DFT results

According to PET-OMAD-S (machine-learned potential), fluorite CdF2 (Fm-3m) (at 10 GPa) has an aggregate compressional wave velocity V<sub>P</sub> of 5.469 km/s, a polycrystalline shear wave velocity of 2.299 km/s and a Debye characteristic temperature from elastic data of 337.2 K. Experimentally, CdF2 (Fm-3m) at ambient pressure has a Debye temperature of 328 K. Experimentally, CdF2 (fluorite, Fm-3m) at ambient pressure has a longitudinal speed of sound of 4.838 km/s (295 K, Hill average of single-crystal constants, ultrasonic pulse) and a transverse speed of sound of 2.274 km/s (295 K, Hill average of single-crystal constants, ultrasonic pulse).
According to GGA-PBEsol, Pd (Fm-3m) has an aggregate compressional wave velocity V<sub>P</sub> of 4.741 km/s, a polycrystalline shear wave velocity of 2.052 km/s and a Debye characteristic temperature from elastic data of 282.9 K. Experimentally, it has a longitudinal speed of sound of 4540 m/s (fcc, 293 K), a transverse speed of sound of 2.005 km/s (cubic, 0 K) and a Debye temperature of 273 K.
At the r2SCAN meta-GGA level, TiCuAl (F-43m) shows an aggregate compressional wave velocity V<sub>P</sub> of 6.522 km/s, a polycrystalline shear wave velocity of 3.625 km/s and a Debye characteristic temperature from elastic data of 476.2 K.
According to GGA-PBEsol, antifluorite sodium selenide (+2% equibiaxial strain in (001)) has an aggregate compressional wave velocity V<sub>P</sub> of 4.020 km/s, a polycrystalline shear wave velocity of 2.380 km/s and a Debye characteristic temperature from elastic data of 262.7 K.
At the GGA-PBEsol level, antifluorite lithium selenide (No. 225) shows an aggregate compressional wave velocity V<sub>P</sub> of 4.927 km/s, a polycrystalline shear wave velocity of 3.027 km/s and a Debye characteristic temperature from elastic data of 382.9 K.
According to GGA-PBEsol, zinc blende aluminum phosphide (No. 216) (-2% equibiaxial strain in (001)) has an aggregate compressional wave velocity V<sub>P</sub> of 8.025 km/s, a polycrystalline shear wave velocity of 4.349 km/s and a Debye characteristic temperature from elastic data of 532.1 K. In experiments on unstrained AlP (F-43m), the Debye temperature is 687 K (300 K).
According to PET-OMAD-S (machine-learned potential), perovskite KMgF3 (Pm-3m) has an aggregate compressional wave velocity V<sub>P</sub> of 6.512 km/s, a polycrystalline shear wave velocity of 3.824 km/s and a Debye characteristic temperature from elastic data of 540.6 K. Experimentally, it has a longitudinal speed of sound of 6.669 km/s (perovskite, single crystal, 293 K, Hill average of single-crystal constants, ultrasonic pulse), a transverse speed of sound of 3.934 km/s (cubic perovskite, 293 K, Hill average of single-crystal elastic constants, ultrasonic pulse) and a Debye temperature of 547 K (295 K, from elastic constants, from the room-temperature average sound velocity listed by Poirier).
At the PET-OMAD-S (machine-learned potential) level, AuSb2 (Pa-3) (at 4 GPa) shows an aggregate compressional wave velocity V<sub>P</sub> of 3.644 km/s, a polycrystalline shear wave velocity of 1.591 km/s and a Debye characteristic temperature from elastic data of 186.2 K. Experimentally, AuSb2 (Pa-3) at ambient pressure has a Debye temperature of 152 K (from 197Au recoil-free fraction, Mössbauer recoil-free fraction).
At the PET-OMAD-S (machine-learned potential) level, L21 ScPd<sub>2</sub>Ga shows an aggregate compressional wave velocity V<sub>P</sub> of 4.419 km/s, a polycrystalline shear wave velocity of 1.764 km/s and a Debye characteristic temperature from elastic data of 238.3 K.
At the PET-OMAD-S (machine-learned potential) level, B2 MgAg shows an aggregate compressional wave velocity V<sub>P</sub> of 4.074 km/s, a polycrystalline shear wave velocity of 2.089 km/s and a Debye characteristic temperature from elastic data of 267.6 K.
At the GGA-PBEsol level, Rh<sub>4</sub>Al<sub>3</sub>Zn (No. 229) shows an aggregate compressional wave velocity V<sub>P</sub> of 6.402 km/s, a polycrystalline shear wave velocity of 3.575 km/s and a Debye characteristic temperature from elastic data of 502.5 K.
At the PET-OMAD-S (machine-learned potential) level, Heusler ScCu<sub>2</sub>Ga (No. 225) shows an aggregate compressional wave velocity V<sub>P</sub> of 4.688 km/s, a polycrystalline shear wave velocity of 2.232 km/s and a Debye characteristic temperature from elastic data of 308.8 K.
According to PET-OMAD-S (machine-learned potential), half-Heusler niobium iron antimonide (at 6 GPa) has an aggregate compressional wave velocity V<sub>P</sub> of 5.833 km/s, a polycrystalline shear wave velocity of 2.976 km/s and a Debye characteristic temperature from elastic data of 390.1 K. As measured, NbFeSb (F-43m) at ambient pressure has a Debye temperature of 375 K (polycrystal, calorimetric, C/T vs T² fit below 11 K).
According to GGA-PBE, LiMg<sub>2</sub>Ag<sub>3</sub> (No. 164) has an aggregate compressional wave velocity V<sub>P</sub> of 3.711 km/s, a polycrystalline shear wave velocity of 1.773 km/s and a Debye characteristic temperature from elastic data of 227.3 K.
According to GGA-PBEsol, In<sub>4</sub>SbP<sub>3</sub> (No. 215) has an aggregate compressional wave velocity V<sub>P</sub> of 4.329 km/s, a polycrystalline shear wave velocity of 2.329 km/s and a Debye characteristic temperature from elastic data of 256.4 K.
According to GGA-PBEsol, HfTiN (No. 31) has an aggregate compressional wave velocity V<sub>P</sub> of 5.982 km/s, a polycrystalline shear wave velocity of 3.351 km/s and a Debye characteristic temperature from elastic data of 465.6 K.
According to GGA-PBEsol, SrLa<sub>3</sub> (No. 221) has an aggregate compressional wave velocity V<sub>P</sub> of 2.729 km/s, a polycrystalline shear wave velocity of 1.575 km/s and a Debye characteristic temperature from elastic data of 156.0 K.
At the PET-OMAD-S (machine-learned potential) level, Heusler ScPd<sub>2</sub>Al (No. 225) shows an aggregate compressional wave velocity V<sub>P</sub> of 4.873 km/s, a polycrystalline shear wave velocity of 2.146 km/s and a Debye characteristic temperature from elastic data of 288.3 K.
According to GGA-PBEsol, ZnTe (zinc telluride) (+1% equibiaxial strain in (001)) has an aggregate compressional wave velocity V<sub>P</sub> of 3.793 km/s, a polycrystalline shear wave velocity of 2.053 km/s and a Debye characteristic temperature from elastic data of 224.3 K. As measured, unstrained ZnTe (F-43m) has a longitudinal speed of sound of 3.8 km/s (298 K) and a Debye temperature of 220 K.
At the PET-OMAD-S (machine-learned potential) level, half-Heusler NbRuSb shows an aggregate compressional wave velocity V<sub>P</sub> of 5.217 km/s, a polycrystalline shear wave velocity of 2.587 km/s and a Debye characteristic temperature from elastic data of 323.2 K.
According to PET-OMAD-S (machine-learned potential), B2 nickel monoaluminide (No. 221) (at 2.5 GPa) has an aggregate compressional wave velocity V<sub>P</sub> of 6.423 km/s, a polycrystalline shear wave velocity of 3.256 km/s and a Debye characteristic temperature from elastic data of 480.6 K.
According to GGA-PBEsol, NaCl-type barium selenide has an aggregate compressional wave velocity V<sub>P</sub> of 3.719 km/s, a polycrystalline shear wave velocity of 2.111 km/s and a Debye characteristic temperature from elastic data of 213.3 K.
According to PET-OMAD-S (machine-learned potential), FeSi-type ruthenium monosilicide has an aggregate compressional wave velocity V<sub>P</sub> of 6.232 km/s, a polycrystalline shear wave velocity of 3.303 km/s and a Debye characteristic temperature from elastic data of 468.9 K.
According to PET-OMAD-S (machine-learned potential), oldhamite (calcium sulfide) (at 1 GPa) has an aggregate compressional wave velocity V<sub>P</sub> of 6.547 km/s, a polycrystalline shear wave velocity of 3.875 km/s and a Debye characteristic temperature from elastic data of 456.1 K.